Calculated properties

Crystal & Symmetry & System & Functional & Remark & Result & lab value \\
\hline
B2 cobalt aluminide & Pm-3m, cubic & - & DFT-PBEsol & - & lattice parameter a 2.823 angstrom; density ρ 6.343 g/cc; ⟨dNN⟩ 2.445 angstrom; d_min(Al–first shell) 2.445 angstrom; distance from aluminum to the furthest atom in its first coordination sphere 2.445 angstrom & a = 2.854 Å (β), density 6.14 g/cm³ (B2, from lattice parameters) \\
TaNb₃P₄ & Pm, monoclinic & neutral missing Nb atom (V_Nb) (site 2 of 3), 32 atoms per supercell & DFT-PBE & - & mean outward displacement of first-shell atoms from the defect site -0.488 angstrom; max. displacement of host atoms 1.367 angstrom & - \\
YNiO3 & Pnma & - & DFT-PBE & - & compression modulus 178 GPa & - \\
Ti2InC & P63/mmc & - & DFT-r2SCAN & - & calculated bandgap 0.00 eV & band gap 0 eV (a metal, no gap) \\
fluorite-type SrCl2 & Fm-3m & +2% biaxial strain in the (001) plane & PBE+D3(BJ) & - & min. optical phonon freq. at Γ (imag. as negative) 127.5 1/cm & - \\
2H-silicon carbide & - & (10-10) biaxial strain, ε = +3% & PET-OMAD-S (machine-learned potential) & - & atomic volume 10.9 Å3/atom & unstrained SiC (P63mc): volume 10.34 Å³/atom (diffraction) \\
CeZrAs4 & P21/m & - & DFT-r2SCAN & - & atomic volume 21.0 Å3/atom & - \\
Ga₂(BO₃)F₃ & P321, trigonal & - & DFT-HSE06 & - & calculated bandgap 6.32 eV & - \\
Ti7O9 & C2/m & - & DFT-r2SCAN & - & density ρ 4.89 g/cc; signed distance to the hull of all other phases (positive above) 98 meV atom⁻¹; cohesive energy per atom 6.58 eV per atom; density of states at the Fermi level 0.41 per eV per atom & - \\
LaTlIn & P63/mmc & no spin & DFT-r2SCAN & - & E_f -0.52 eV per atom & - \\
Na3Li3Cr2F12 & Ia-3d & - & r2SCAN+U & the magnetic order is undecided & net spin moment 0.30 μB per atom & - \\
RuFe₅Pt₂ & Cmmm, orthorhombic & +1.5% shear deformation between [100] and [010] & revPBE & - & DOS within ~0.2 eV of EF 1.302 states/eV per atom; spin polarization near the Fermi level -14.02 %; maximum local spin moment 2.829 μ_B & - \\
NaScSi2O6 & Pbcn & - & DFT-r2SCAN & - & net spin moment 0.00 μB per atom & - \\
KMn₂O₃(OH) & P-1, triclinic & - & r2SCAN+U+rVV10 & - & maximum local magnetic moment 3.32 μ_B; saturation magnetization 0.00 T; ferromagnetic stabilization energy relative to the lowest competing magnetic order -37 meV per magnetic atom & - \\
Y2TiB4N & P63/mmc & - & DFT-r2SCAN & - & modulus of rigidity (G) 178 GPa; elastic modulus 408 GPa & - \\
Li7Sn2 & P-3m1 & - & DFT-r2SCAN & - & net spin moment 0.00 μB per atom & - \\